Ba2TcH7 [Cm] was studied in PET-OMat-S+D3(BJ) (machine-learned potential), where its Hill-averaged shear modulus GH equals 11.44 GPa, its polycrystalline Young's modulus (Hill) equals 31.15 GPa, its νH equals 0.362, its longitudinal wave velocity of the polycrystalline aggregate equals 3.412 km s⁻¹, its vt (polycrystal) equals 1.587 km s⁻¹ and its Debye temperature ΘD from the average sound velocity equals 221.4 K.

Within DFT (r2SCAN), antiperovskite Ca₃SnO [Pm3̄m] (-0.75% biaxial strain in the (111) plane) is found to have an atomic volume of 22.1 Å³ per atom. When unstrained Ca3SnO (Pm-3m) is measured, the volume is 22.59 Å³/atom (diffraction).

Within DFT (PBEsol), cubic CrMn₂Ni [Fm3̄m] (remark: doubtful) is found to have a density of states within about 0.2 eV of the Fermi energy of 1.125 states/eV per atom, an average vF of 1.985 10⁵ m/s, a spin polarization P close to the Fermi level of -55.56 % and a largest on-site spin moment of 2.391 μ_B.

Electrons as charge carriers in rhombohedral TlTbSe₂ [R3̄m] was studied in r2SCAN + spin-orbit coupling, where its thermopower at 900 K for a doping level of 1e+18 cm⁻³ equals -792 μV K⁻¹, its thermopower at 900 K for a doping level of 1e+19 cm⁻³ equals -596 μV K⁻¹, its thermopower at 900 K for a doping level of 1e+20 cm⁻³ equals -398 μV K⁻¹ and its thermopower at 900 K for a doping level of 1e+21 cm⁻³ equals -207 μV K⁻¹.

Within hybrid DFT (HSE06), trigonal KPbScBr₆ [P3̄1c] is found to have a theoretical bandgap of 4.30 eV.

The In_Sb defect in monoclinic InSbO₄ [P2₁/c] (in the growth that favours it most) was studied in r2SCAN with HSE06 band edges (remark: further charges may be stable), where its energy of defect formation with the Fermi level at the gap centre equals 3.61 eV.

Within r2SCAN+rVV10, Fm-3m BaSe(100) on Pnma GeS(001) is found to have an ideal work of separation (W_sep) of 0.305 J/m², a minimum distance across the interface d_min of 2.59 angstrom and an interface dipole potential of -0.770 eV.

Pna21 MgSiN2(010) on Pca21 ZrO2(110), fit 3 was studied in r2SCAN+rVV10, where its ideal work of separation (W_sep) equals 2.31 J/m², its minimum distance across the interface d_min equals 1.66 angstrom and its interface dipole potential equals 0.755 eV.

Within r2SCAN and r2SCAN+rVV10, AsOF3 [P1] is found to have a maximum Pockels coefficient r_max of 3.04 pm/V, a largest product of the cubed refractive index and the Pockels coefficient of 12.3 pm/V and a largest n³r divided by the dielectric constant along the field of 2.15 pm/V.

tetragonal BeS [P4₂/mnm] (+4.5% biaxial strain in the (001) plane, other dimensions held) was studied in PET-MAD-S 1.6 (machine-learned potential), where its strain energy per atom equals 35.37 meV per atom and its average in-plane stress (tensile positive) equals 7.727 GPa.

Within DFT (r2SCAN), monoclinic MnIr₅ [Cm] is found to have a C46 of 24.2 GPa.

The 193Ir Mössbauer parameters of tetragonal Ir₂HfGa [I4/mmm] was studied in DFT (r2SCAN), where its δ(Ir) relative to metallic Ir equals -0.02 mm/s.

monoclinic CsTlZnI₄ [P2₁/m] was studied in r2SCAN+rVV10, where its ΔEf equals -1.04 eV per atom.

Within hybrid DFT (HSE06), cubic RhSn₂ [Fm3̄m] is found to have a ΔEf of -0.55 eV per atom.

Within hybrid DFT (HSE06), C24H24CuN6O14S2 [P-1] is found to have a theoretical minimum vertical gap between the valence and conduction bands of 3.44 eV.

Within r2SCAN+rVV10, hexagonal Y₆AuTe₂ [P6̄2m] is found to have a theoretical bandgap of 0.00 eV.

Within DFT (r2SCAN), orthorhombic CaLa₃Pt₂ [Pmc2₁] is found to have a theoretical fundamental gap including spin–orbit effects of 0.00 eV.

cubic CaLa₃S₄ [Pm3̄m] was studied in r2SCAN+rVV10, where its real part ε1 of the complex permittivity for 633 nm light equals -1.1 and its imaginary part of the dielectric function at 633 nm equals 1.6.

Within r2SCAN+rVV10, monoclinic K₂NpPuTe₄ [P2/m] is found to have a me* (DOS) of 5.3 m₀, an effective density of states in the conduction band at room temperature of 3e+20 per cm³, an energy offset of the next same-spin conduction band of 0.00 eV, an energy separation to the opposite-spin conduction band minimum of 1.22 eV, a mh* of 0.94 m₀ and a valence band DOS mass of 1.6 m₀.

Within DFT (r2SCAN), ZrNiGa [P-62m] is found to have an atomic volume of 15.5 Å³ per atom.

hexagonal Sr₃FeN₃ [P6₃/m] (at 300 K) was studied in DFT (r2SCAN), where its Λ_median of heat-carrying phonons equals 47 nm, its κ-weighted median phonon speed equals 2.7 km s⁻¹ and its median lifetime of heat-carrying phonons equals 15 ps.

monoclinic FeTe₃O₇Br [P2₁/c] was studied in r2SCAN+U, where its hull distance equals 0.0 meV per atom, its mass density equals 4.89 g/cm^3 and its ΔHf (incl. SOC) equals -1.200 eV per atom.

Within DFT (r2SCAN), Cu3Ge [Imm2] is found to have an atomic volume of 12.5 Å³ per atom.

Within r2SCAN with HSE06 band edges, the Mg_Sc defect in half-Heusler ScAuSn (in the growth that favours it most) is found to have an energy of formation for net charge 0 with the electron chemical potential at the VBM of 0.20 eV and an energy of formation for net charge -1 with the electron chemical potential at the VBM of 0.22 eV.

cubic MnRu₂As [Fm3̄m] was studied in DFT (PBEsol), where its a-axis length equals 5.961 angstrom, its mass density equals 10.41 g/cm^3, its average distance from each atom to its closest neighbor equals 2.581 angstrom and its mean nearest-neighbour (NN) distance of arsenic for a coordination number of 8 equals 2.581 angstrom.

rhombohedral SrLa₂Pt [R3m] was studied in DFT (r2SCAN), where its interband imaginary permittivity ε″ at 3 eV equals 4.7 and its interband imaginary permittivity ε″ at 5 eV equals 5.1.

orthorhombic Sr₂HfS₄ [Pbam] was studied in hybrid DFT (HSE06), where its bulk modulus calculated with the HSE06 hybrid functional equals 56 GPa, its G_HSE06 equals 30 GPa and its E (HSE06) equals 77 GPa.

Within DD-RSH-CAM, Eu on La's site in La2ZnPtO6 [P21/c] is found to have an acceptor ionization energy (0/−) of 4.03 eV and a trap depth Ec − Et (0/−) of 0.23 eV.

Within DFT (r2SCAN), CuFe2Rh3S8 [R3m] is found to have an occupation n_3p per S atom of 4.6 and a mean energy of the filled sulfur 3p states measured from the valence band edge of -3.97 eV.

cubic Cs₂SrZnCl₆ [Fm3̄m] was studied in hybrid DFT (HSE06), where its theoretical bandgap equals 5.86 eV.

orthorhombic Sc₂S₃(001) covered by TaN(101̄1) (P6̄2m) was studied in r2SCAN+rVV10 (remark: this method failed a lab check: work of separation), where its ideal work of separation (W_sep) equals 1.34 J/m².

Within r2SCAN+rVV10 with HSE06 band edges, the Asᵢ defect in stibioclaudetite (SbAsO₃) (remark: further charges may be stable) is found to have a number of unpaired electrons in the +3 charge state of 0.00, a number of unpaired electrons in the +1 charge state of 0.00, a number of unpaired electrons in the 0 charge state of 1 and a number of unpaired electrons in the -1 charge state of 0.00.